r²SCAN predicts that YOsRhSi2 (I-4m2, No. 119) has a NN Os–Si separation of 2.38 Å, a NN Rh–Si separation of 2.38 Å and a NN Y–Si separation of 3.16 Å.

r²SCAN predicts that SrNb4O11 (P6322) has a theoretical min. direct gap of 3.34 eV.

r²SCAN gives the Y2Zn17(10-11) surface (R-3m, No. 166) a work function of 4.06 eV.

In experiments on Bi2O2Se (I4/mmm), the electron mass is 0.37 m_e (along c). r²SCAN+rVV10 predicts that Bi2O2Se (C2/c) has an electron effective mass of 0.30 m0.

BLYP gives NKN (R3m, No. 160) a theoretical band gap Eg of 2.39 eV.

r²SCAN gives ZrFe4Ir (F-43m, No. 216) a magnetic moment of 1.77 μB per atom.

r²SCAN gives Y4Ni2InSi4 (C2/m) a resistivity × MFP, worst axis of 49.1 ×10⁻¹⁶ Ω m².

r²SCAN predicts that Te in place of Sb at the interface of InAs on GaSb(001) (1.33×10¹⁴ per cm²) has a ΔE_seg (GaSb bulk → interface) of -0.18 eV.

HSE06 predicts that K2Ag2TiS4 (P1, No. 1) (remark: doubtful: it includes the strain energy of another functional's geometry) has a configurational energy relative to the ordered C222 structure containing 100% unlike pairs of 108.8 meV per atom.

HSE06 predicts that the tantalum 4f7/2 core state in TaW3 (Immm, No. 71) has a XPS binding energy referenced to EF of 21.75 eV.

r²SCAN predicts that the K2CdPb(0 0 1) surface (Cmcm, No. 63) (top layer Cd, then K2Pb and, on the other side, top layer K2Pb, then Cd) has an avg. surface energy γs of 0.44 J m-2 and an average tensile surface stress (τ11 + τ22)/2 of 0.1 N/m.

As measured, unstrained SiC (4-layer polytype, P63mc) has an electron mobility of 900 cm²/(V s) (300 K, handbook's upper value for pure samples). As measured, unstrained SiC (phase not stated) has a hole mobility of 40 cm²/(V s) (single crystal, 300 K). PBEsol on HSE06 bands+SOC gives 2H-carborundum (-1.2% uniaxial strain parallel to [1-100]) an orientation-averaged electron mobility at 300 K of 1732 cm2/V·s, a μn (∥ stress, 300 K) of 1448 cm2/V·s, a μn (⊥ stress, avg., 300 K) of 1875 cm2/V·s, a hole mobility at 300 K averaged over x, y and z of 302.6 cm2/V·s, a μh along the stress axis at 300 K of 580.5 cm2/V·s and a μp (⊥ stress, avg., 300 K) of 163.6 cm2/V·s.

r²SCAN gives SrAg5Ga2 (Immm) a Bader partial charge averaged over Sr sites of 1.40 e, a Bader partial charge averaged over Ag sites of -0.29 e and a Bader partial charge averaged over Ga sites of 0.01 e.

r²SCAN predicts that HgThF6 (Fm-3m) has a NN Th–F separation of 2.23 Å and a NN Hg–F separation of 2.30 Å.

r²SCAN+rVV10 with HSE06 band edges gives the Co_{i} defect in zinc blende gallium(III) antimonide (optimal growth conditions for forming the defect) (remark: further charges may be stable) a midgap formation energy of 2.32 eV.

r²SCAN+rVV10 gives RbTlH2Cl4 (I422, No. 97) an atomic volume of 24.4 Å^3/atom.

HSE06+SOC gives electrons in SrHf(AsO4)2 (C2/m) a (PF/τ)_max (300 K) of 9.7 ×10¹⁰ W/(m K² s), a (PF/τ)_max (600 K) of 22 ×10¹⁰ W/(m K² s) and a (PF/τ)_max (900 K) of 34 ×10¹⁰ W/(m K² s).

r²SCAN gives Co3SnSi (Pmc21, No. 26) (remark: the magnetic order is undecided) a magnetic moment of 0.55 μB per atom.

r²SCAN+U+rVV10 gives Bi2NiHfO6 (R3, No. 146) a formation energy from the elements of -2.04 eV/atom.

HSE06 gives InPO4 (I-4) a theoretical minimum direct energy gap of 5.679 eV.

r²SCAN+rVV10 gives K3LuSb2 (Ibam) a mean on-site interatomic force constant (IFC) for K of 23 N/m, a mean on-site interatomic force constant (IFC) for Lu of 120 N/m and a mean on-site interatomic force constant (IFC) for Sb of 74 N/m.

r²SCAN+rVV10 gives Cd2Sn2Sb3P (C2, No. 5) (300 K) a lattice thermal conductivity along the a axis within a single 100 nm grain of 1.9 W m⁻¹ K⁻¹, a lattice contribution to the thermal conductivity along b within one grain of size 100 nm of 2.2 W m⁻¹ K⁻¹ and a grain-interior phonon thermal conductivity parallel to c at 100 nm grain size of 2.1 W m⁻¹ K⁻¹.

r²SCAN gives V2OF5 (C2, No. 5) (biaxially strained by -3.6% in the (001) plane) a cell parameter a of 8.396 Å, a lattice constant b of 4.966 Å, a cell parameter along the c axis of 5.329 Å, a density ρ of 3.771 g cm⁻³, an average nearest-neighbor distance of 1.865 Å and a min. F–1NN distance of 1.924 Å.

r²SCAN with HSE06 band edges predicts that the Nb_{Ti} defect in Ti3Sn7O20 (Cmmm, No. 65) (at fractional coordinates (0, 0.5, 0.3), position 4l) (remark: further charges may be stable) has a N_unpaired (q = +1) of 0.00 and a N_unpaired (q = 0) of 1.

r²SCAN gives La6Rh20P13 (P-3, No. 147) an atomic volume of 16.0 Å^3/atom.

r²SCAN+U gives Ba2La2Mn4O11 (Cmmm) a Ba root mean square displacement (1D RMSD) at 0 K of 0.036 Å, a La root mean square displacement (1D RMSD) at 0 K of 0.032 Å, a Mn root mean square displacement (1D RMSD) at 0 K of 0.036 Å and an O root mean square displacement (1D RMSD) at 0 K of 0.059 Å.

HSE06 gives NiCr5O9 (P-3, No. 147) a theoretical min. direct gap of 1.80 eV.

rev-vdW-DF2 predicts that the S_{B} defect in hafnium diboride (P-3m1, No. 164) (1/36 substitution) (remark: doubtful: it includes the strain energy of another functional's geometry) has a substitution energy E_sub of 4.81 eV.

rev-vdW-DF2 predicts that Rh3CuNi4 (P4/mmm) (on the lattice of Rh3CuAl4) has a magnetic moment of 0.18 μB per atom.

r²SCAN gives Sr2SnF8 (Cm, No. 8) an E_above_hull of 36 meV per atom, an E_coh of 4.81 eV/atom, a density ρ of 5.03 g cm⁻³ and a formation energy with SOC of -3.543 eV/atom.

r²SCAN+rVV10 gives MgCd3Te4 (Amm2, No. 38) a percentage change in lattice constant a for a volume change of 1% of 0.33, a percentage b-axis strain at 1% volumetric strain of 0.34 and a per cent change in c-axis length for a unit-cell volume change of 1 per cent of 0.33.

r²SCAN gives the (010) surface of Sc2Ni2Si (C2/c) (7.5 Å film) an average nearest-neighbor distance of 2.416 Å, a film thickness (nucleus to nucleus) of 6.257 Å and a shortest interatomic distance of 2.254 Å.